| compound | symmetry | case | observed | method | DMFT magnetic-ion character of the band-edge states (lesser of the two edge values, 0 if there is no gap or a broad band defines it) [%] | electronic heat capacity coefficient by DMFT [mJ/(mol K²)] |
|---|---|---|---|---|---|---|
| YNiAl2 | Cmcm | - | - | r2SCAN+DMFT at 600 K with a fixed double counting | 0.00 | 3.72 |
| Mg2MoCr3C2 | P63/mmc | double counting: fixed, bands: pbesol, kelvin: 600 | - | PBEsol+DMFT at 600 K with a fixed double counting | 0.00 | 48 |
| orthorhombic Ti2AlSi3 | Amm2 | - | - | r2SCAN+DMFT at 600 K with a fixed double counting | 0.00 | 5.10 |
| monoclinic ScHf4NbSi4 | Pm | double counting: fixed, bands: r2scan, kelvin: 600 | - | r2SCAN+DMFT at 600 K with a fixed double counting | 0.00 | 15.5 |
| orthorhombic ruthenia (RuO2) | Pbcn | double counting: following, bands: pbesol, kelvin: 600 | RuO2 (P42/mnm): Sommerfeld coefficient = 5.13 mJ/(mol K²) (from 1.1 to 10 K, from the heat capacity, on a single crystal) | PBEsol+DMFT at 600 K | 0.00 | 10.2 |
| orthorhombic FeSiB | Cmcm | double counting: fixed, bands: pbesol, kelvin: 600 | - | PBEsol+DMFT at 600 K with a fixed double counting | 0.00 | 11.88 |
| Ti2GeSi3 | Pmmn | - | - | r2SCAN+DMFT at 600 K with a fixed double counting | 0.00 | 3.0 |
| Ti4Mn4Al | I4mm | - | - | r2SCAN+DMFT at 600 K with a fixed double counting | 0.00 | 46.8 |